Simulation summary

Cu3AsS4 (P-43m, cubic) by r²SCAN+SOC => V/N 18.2 Å³/atom; vs experimental value: Cu3AsS4 (Pmn21): volume 18.37 Å³/atom (diffraction)
La3Ga (P63/mmc) by r2SCAN (remark: metallic, and in good metals electrons carry most of the heat) => K/μ 2.23, compressional wave velocity 3.08 km/s, S-wave velocity VS 1.63 km/s, Debye-averaged speed of sound 1.82 km/s, Debye temperature TD 174 K, minimum phonon thermal conductivity 0.36 W m⁻¹ K⁻¹